Formula & Symmetry & Case & Theory & Remark & Result & experimental value \\
\hline
Mg5NiRh5P & P1, no. 1 & far configuration & r²SCAN & - & density of states N(E) averaged over approximately E_F ± 0.4 eV 0.296 states/eV per atom & - \\
CoPt4Ni3Si4 & Pm, no. 6 & - & vdW-DF-C09 & - & density of states N(E) averaged over approximately E_F ± 0.4 eV 0.314 states/eV per atom & - \\
CoGa4Al & I4/mcm, no. 140 & neutral gallium vacancy defect, 24 atoms per supercell & r²SCAN & - & density of states N(E) averaged over approximately E_F ± 0.4 eV 0.367 states/eV per atom & - \\
La2Ag2Al3 & C2/m, no. 12 & gallium-for-aluminum substitution (5-fold site), 1/12 substitution & HSE & - & density of states N(E) averaged over approximately E_F ± 0.4 eV 0.508 states/eV per atom & - \\
Ba2Ag4Sn3Bi & P-4m2, no. 115 & neutral antisite bismuth on the silver sublattice (site 2 of 3), 30 atoms per supercell & r²SCAN & - & density of states N(E) averaged over approximately E_F ± 0.4 eV 0.398 states/eV per atom & - \\
CaLaGdCu6 & P-6m2, no. 187 & - & HSE & - & density of states N(E) averaged over approximately E_F ± 0.4 eV 0.488 states/eV per atom; spin polarization around the Fermi energy 5.02 %; maximum spin magnetic moment on a single atom 7.231 μB & - \\
Pt6CuSb & I4/mmm, no. 139 & - & r2SCAN+SOC & - & density of states N(E) averaged over approximately E_F ± 0.4 eV 0.693 states/eV per atom & - \\
Mo2Co3Al & P63/mmc & - & r²SCAN & - & density of states N(E) averaged over approximately E_F ± 0.4 eV 1.230 states/eV per atom; total-energy difference E − E_Cmmm -51.98 meV/atom & - \\
Sr3Ti2RuO9 & Cmmm, no. 65 & niobium-for-titanium substitution, 1/4 substitution & LDA & - & density of states N(E) averaged over approximately E_F ± 0.4 eV 0.226 states/eV per atom; total magnetization of the cell 0.999 μB; maximum spin magnetic moment on a single atom 0.370 μB & - \\
Mg2Si (dimagnesium silicide) & Pnma, no. 62 & at 8 GPa & HSE & - & density of states N(E) averaged over approximately E_F ± 0.4 eV 0.117 states/eV per atom & - \\
Ti3TaCo4Al4 & Pmm2, no. 25 & - & GGA-PBEsol & - & density of states N(E) averaged over approximately E_F ± 0.4 eV 1.006 states/eV per atom & - \\
BaAg2ZnGe & Imm2, no. 44 & - & optB86b-vdW & - & density of states N(E) averaged over approximately E_F ± 0.4 eV 0.376 states/eV per atom & - \\
Zr2TiV6Mn3 & Immm, no. 71 & ε_[001] = -0.5%, uniaxial & GGA-PBEsol & - & density of states N(E) averaged over approximately E_F ± 0.4 eV 1.046 states/eV per atom; strain-induced change in total energy 0.219 meV/atom; uniaxial tensile stress (negative in compression) -1.158 GPa & - \\
SrCoGa5 & P4/mmm & - & SOGGA11 & - & density of states N(E) averaged over approximately E_F ± 0.4 eV 0.442 states/eV per atom & - \\
Ta3AlC2 & P63/mmc & Li substituting for Al, 1 in 8 & HISS & - & density of states N(E) averaged over approximately E_F ± 0.4 eV 0.221 states/eV per atom & - \\
RuPt2O6 & P-31m & - & r2SCAN+rVV10+SOC & - & density of states N(E) averaged over approximately E_F ± 0.4 eV 0.307 states/eV per atom; maximum spin magnetic moment on a single atom 1.411 μB; largest magnitude of the atomic orbital moment μ_L 0.065 μB & - \\
TaTi3Al8 & Cm, no. 8 & - & rev-vdW-DF2 & - & density of states N(E) averaged over approximately E_F ± 0.4 eV 0.442 states/eV per atom & - \\
Ba2CaRuO6 & Fm-3m, no. 225 & cadmium-for-calcium substitution, 1/4 substitution & r2SCAN+D3(BJ)-ATM & not the ground state & density of states N(E) averaged over approximately E_F ± 0.4 eV 0.339 states/eV per atom; spin polarization around the Fermi energy 97.59 %; total magnetization of the cell 8 μB; maximum spin magnetic moment on a single atom 1.216 μB & - \\
Y2Mn2FeCoGe4 & C222, no. 21 & - & r²SCAN & - & density of states N(E) averaged over approximately E_F ± 0.4 eV 0.507 states/eV per atom; spin polarization around the Fermi energy -17.03 %; highest Γ-point phonon frequency of the simulation cell 275.8 cm⁻¹; maximum spin magnetic moment on a single atom 3.557 μB; excess enthalpy over a mechanical mixture of I-4m2 YMnFeGe2 and I-4m2 YMnCoGe2 -1.866 meV/atom & - \\
SnCGeSi5 & Pmm2, no. 25 & - & HSE & - & density of states N(E) averaged over approximately E_F ± 0.4 eV 0.059 states/eV per atom; isotropic shear modulus μ (Hill approximation) 64.22 GPa; Hill-averaged Young's modulus 157.0 GPa; highest Γ-point phonon frequency of the simulation cell 690.2 cm⁻¹; excess enthalpy over a mechanical mixture of Pmm2 Sn2GeSi5 and Pmm2 C2GeSi5 160.5 meV/atom; Poisson's ratio (Voigt–Reuss–Hill average) 0.223 & - \\
Nb3VAu2 & P-1, no. 2 & - & GGA-PBEsol & - & density of states N(E) averaged over approximately E_F ± 0.4 eV 0.710 states/eV per atom; highest Γ-point phonon frequency of the simulation cell 261.1 cm⁻¹; ΔE vs. Amm2 order 1.538 meV/atom & - \\
W5Se8 & C2/m, no. 12 & in the W5Te8 lattice & LDA & - & density of states N(E) averaged over approximately E_F ± 0.4 eV 0.673 states/eV per atom & - \\
Y4AsSe3 & Pm-3m, no. 221 & lutetium-for-yttrium substitution (next to 2 As and 4 Se), 1/16 substitution & AM05+U+SOC & - & density of states N(E) averaged over approximately E_F ± 0.4 eV 0.432 states/eV per atom & - \\
orthorhombic MnCoGe & - & - & GGA-PBEsol & - & density of states N(E) averaged over approximately E_F ± 0.4 eV 0.640 states/eV per atom; spin polarization around the Fermi energy -29.63 %; maximum spin magnetic moment on a single atom 3.011 μB & ordered moment 3.54 μB (for Mn, 1.2 K, neutron powder diffraction) \\
BaGa & P63/mmc, no. 194 & neutral gallium self-interstitial, 24 atoms per supercell & SCAN & doubtful & density of states N(E) averaged over approximately E_F ± 0.4 eV 0.745 states/eV per atom & - \\
theta-Al2Cu & I4/mcm & Ni substituting for Al, 3.12% Ni & HISS & - & density of states N(E) averaged over approximately E_F ± 0.4 eV 0.272 states/eV per atom & - \\
Ba5Al6 & P-6m2, no. 187 & - & HSE & - & density of states N(E) averaged over approximately E_F ± 0.4 eV 0.527 states/eV per atom; isotropic shear modulus μ (Hill approximation) 18.67 GPa; Hill-averaged Young's modulus 45.98 GPa; c11 55.85 GPa; c12 7.00 GPa; c13 19.24 GPa & - \\
NbCo2 & Fd-3m, no. 227 & iron-for-niobium substitution, 1/8 substitution & HISS & doubtful: the cells may be in different spin or electronic states, so their differences needn't come from the stated change & density of states N(E) averaged over approximately E_F ± 0.4 eV 0.378 states/eV per atom; total magnetization of the cell 35.61 μB & - \\
SrCaMg2 & C2/m, no. 12 & - & GGA-PBEsol & - & density of states N(E) averaged over approximately E_F ± 0.4 eV 0.857 states/eV per atom; highest Γ-point phonon frequency of the simulation cell 188.2 cm⁻¹ & - \\
double perovskite Ba2NiOsO6 & - & - & vdW-DF-cx & - & density of states N(E) averaged over approximately E_F ± 0.4 eV 0.563 states/eV per atom; spin polarization around the Fermi energy 24.66 %; maximum spin magnetic moment on a single atom 1.547 μB & ordered moment 2.13 μB (for Ni, 5 K, neutron powder diffraction in 45 kOe) \\
LaYH4 & P4/mmm, no. 123 & superlattice with 1/1 periodicity & LDA & - & density of states N(E) averaged over approximately E_F ± 0.4 eV 0.279 states/eV per atom; isotropic shear modulus μ (Hill approximation) 43.80 GPa; Hill-averaged Young's modulus 111.2 GPa; Poisson's ratio (Voigt–Reuss–Hill average) 0.269; longitudinal wave speed c_L in a polycrystal 5.222 km/s; transverse sound velocity v_t of the polycrystalline aggregate 2.935 km/s & - \\
IrPt5 & P4/mmm & - & vdW-DF3-opt2 & - & density of states N(E) averaged over approximately E_F ± 0.4 eV 1.445 states/eV per atom & - \\